Computed values

HSE06 hybrid DFT gives AlHo₇Ba₁₂O₂₄ [P1̄, #2] (remark: 4f levels left out) a calculated VBM–CBM gap of 4.84 eV.
r²SCAN+D4 predicts that AlH₂Cl [C2/m, #12] has a calculated VBM–CBM gap of 4.37 eV.
HSE06@PBE gives fergusonite LaNbO4 [C2/c] a calculated VBM–CBM gap of 5.58 eV. As measured, LaNbO4 (C2/c) has a band gap of 4.35 eV (monoclinic fergusonite, powder, UV-vis diffuse reflectance).
GW (G0W0 from PBE) predicts that ScAgO₂ [P6₃/mmc, #194] has a calculated VBM–CBM gap of 3.59 eV. Measurements on ScAgO2 (R-3m) find an optical gap of 3.8 eV (powder, diffuse reflectance).
HSE06 hybrid DFT predicts that Ag₂TeI₆ [Fdd2, #43] has a calculated VBM–CBM gap of 2.10 eV.
HSE06 hybrid DFT predicts that Cu3TaTeSe3 [R3m] has a calculated VBM–CBM gap of 2.13 eV.
r2SCAN meta-GGA predicts that Ti₂ZrC₃ [I4/mmm, #139] has a calculated VBM–CBM gap of 0.00 eV.
r²SCAN+rVV10 gives PdSbAs [P2₁3, #198] a calculated VBM–CBM gap of 0.00 eV.
HSE06 hybrid DFT predicts that rhombohedral Sb₂Te₃ has a calculated VBM–CBM gap of 0.44 eV. In the lab, Sb2Te3 (R-3m) shows a band gap of 0.3 eV (rhombohedral).
DFT-LDA predicts that InScN₂ [P4̄m2, #115] has a calculated VBM–CBM gap of 1.32 eV.
r²SCANh predicts that ZnMgTe₂ [P3m1, #156] has a calculated VBM–CBM gap of 2.42 eV.
DFT-LDA gives Al₄Ba [I4/mmm, #139] a calculated VBM–CBM gap of 0.00 eV.